DFT results

## CoCu4In7 (Cmm2, no. 35)
MACE-MPA-0 (machine-learned potential) results
volume: 19.2 Å³/atom

## HfGa12 (Im-3, no. 204)
DFT (r2SCAN) results
interband part of Im ε(ω) at a photon energy of 3 eV: 14
interband part of Im ε(ω) at a photon energy of 5 eV: 4.4

## Sr2Si5N8 (Pmn21, no. 31), at a temperature of 600 K
DFT (r2SCAN) results
phonon frequency at 50% of cumulative κ_lat (grain size 100 nm): 339 1/cm
phonon frequency at 90% of cumulative κ_lat (grain size 100 nm): 700 1/cm

## SrCaSn3O8 (Cm)
r2SCAN+D3(BJ)-ATM results
electron effective mass: 0.37 m0

## CeIrCoSi2 (I-4m2, no. 119)
SCAN results
theoretical band gap: 0.00 eV

## SrHgCd (P-6m2, no. 187)
DFT (r2SCAN) results
position of the reflectivity dip: 410 nm
reflectance R(λ_dip): 23 %

## rhombohedral BiI3 (R-3, no. 148)
rVV10 results
theoretical smallest direct gap: 2.17 eV
measured: smallest direct gap 1.96 eV (single crystal, spectroscopic ellipsometry)

## orthorhombic dicobalt silicide (100)/cubic silicon(111) interface
r2SCAN+rVV10 results
minimum distance across the interface d_min: 2.24 Å

## Co6Zn3Sn2Pb (Immm)
PBEsol+DMFT results
max. long-lived d moment (PM state): 0.302 Bohr magnetons
highest instantaneous on-site magnetic moment of the d electrons: 1.366 Bohr magnetons
mass enhancement m*/m: 1.680

## Fr4NaCl5 (R-3m, no. 166)
r2SCAN+rVV10 results
E(VB) − E(VB−1): 0.00 eV

## orthorhombic YF3 (Pnma, no. 62)
DFT (r2SCAN) results
root-mean-square displacement of yttrium atoms along a at 298 K: 0.064 Å
root mean square displacement (RMSD) of Y along the crystallographic b axis at 298 K: 0.061 Å
rms thermal displacement of Y atoms parallel to c at 298 K: 0.073 Å
root-mean-square displacement of fluorine atoms along a at 298 K: 0.089 Å
root mean square displacement (RMSD) of F along the crystallographic b axis at 298 K: 0.089 Å
rms thermal displacement of F atoms parallel to c at 298 K: 0.094 Å

## CaHfO3 (R-3)
DFT (PBEsol) results
remark: without LO-TO splitting
top zone-centre optical mode: 655 1/cm

## Sc5Rh4In (P4/mmm, no. 123)
DFT (r2SCAN) results
volume: 17.7 Å³/atom

## C12H10O2PbS2 (P21/c), (001) surface, ending in H over H (out of HO), half a plane of H2C4, O (out of HO), C and C, from the bulk band edges
hybrid DFT (HSE06) results
VBM depth below vacuum: 5.10 eV

## rocksalt PbTe (Fm-3m, no. 225)
DFT (r2SCAN) results
length of lattice vector a: 6.536 Å
measured: a = 6.462 Å (298 K)

## Sr3GaN3 (P63/m, no. 176), (10-11)-oriented surface, Sr-terminated, with N beneath
DFT (r2SCAN) results
tensile surface stress τ averaged over in-plane directions: -0.8 N/m

## LiAmCl4 (I41/a, no. 88)
DFT (r2SCAN) results
occupation n_6d per Am atom: 1.7
occupation n_5f per Am atom: 6.2
occupied Am 5f band center relative to the valence band maximum: -0.64 eV
occupation n_3p per Cl atom: 5.4
occupied Cl 3p band center relative to the valence band maximum: -2.39 eV

## ZrAs2Se5 (P-6m2, no. 187)
r2SCAN+rVV10 results
calculated density: 5.49 g/cm3
energy above the convex hull of competing phases: 105 meV per atom
atomization energy per atom: 3.78 eV atom⁻¹
DOS(EF): 0.31 per eV per atom

## RaCoAm2S5 (I4/mcm, no. 140)
DFT (r2SCAN) results
DOS(EF) (with SOC): 0.91 per eV per atom

## NaCeS2 (R-3m, no. 166)
SCAN0 results
volume: 24.6 Å³/atom

## Sc6ZrS8 (Fm-3m, no. 225), neutral vacant Sc site, supercell of 30 atoms
DFT (PBEsol) results
mean density of states in a window of roughly ±0.4 eV centred on EF: 0.432 states/eV per atom

## Mg2CdZn2Te5 (I-4m2, no. 119), at a temperature of 300 K
r2SCAN+rVV10 results
lattice thermal conductivity along the a axis: 6.5 W/(m K)
lattice thermal conductivity along the b axis: 6.5 W/(m K)
lattice thermal conductivity along the c axis: 3.8 W/(m K)

## Mg4LaZn (Pmma)
DFT (PBEsol) results
mean density of states in a window of roughly ±0.4 eV centred on EF: 0.558 states/eV per atom

## UCoAl (P-62m, no. 189)
rMS-RPBEl results
magnetic moment: 0.36 μB per atom

## LaCo2In (Pmma, no. 51)
DFT (r2SCAN) results
maximum sphere-projected spin moment: 1.95 Bohr magnetons
energy of the lowest competing magnetic order relative to the lowest altermagnetic order: -182 meV per magnetic atom

## TiTa3Ge2C2 (P3m1, no. 156)
DFT (r2SCAN) results
mean Ti Bader volume: 9.3 Å³
mean Ta Bader volume: 12.9 Å³
mean Ge Bader volume: 19.8 Å³
mean C Bader volume: 11.8 Å³

## Sc4ZrCo (P4/mmm, no. 123)
DFT (r2SCAN) results
cobalt site moment: 1.40 Bohr magnetons

## RuRh3Al4 (P4/mmm, no. 123)
HISS results
mean density of states in a window of roughly ±0.2 eV centred on EF: 0.131 states/eV per atom

## Ta7Fe3B8 (P6/mmm, no. 191)
DFT (r2SCAN) results
saturation magnetic polarisation Js: 0.12 T
electron spin polarisation at εF: -13 %

## GaP (P42/mnm, no. 136)
hybrid DFT (HSE06) results
theoretical direct band gap: 2.115 eV
measured: GaP (F-43m): smallest direct gap 2.78 eV (298 K, at zone centre)

## fergusonite LaNbO4, O-site N, on the 8f position with (x, y, z) = (0.24, 0.47, 0.18)
r2SCAN with HSE06 band edges results
zero-phonon line for electron capture in charge state 0: 3.41 eV
Franck–Condon shift for electron capture at charge 0: 1.10 eV
average phonon energy for electron capture in charge state 0: 56 meV
HR factor S, lower limit (e⁻ capture, charge state 0): 19.6
classical electron capture barrier for charge state 0: 1.22 eV
emission peak energy for radiative electron capture in charge state 0: 2.31 eV

## Pd9CuGa2 (P4/mmm, no. 123)
DFT (r2SCAN) results
real part of the relative permittivity at 633 nm: -10
imaginary part of the dielectric constant at a wavelength of 633 nm: 20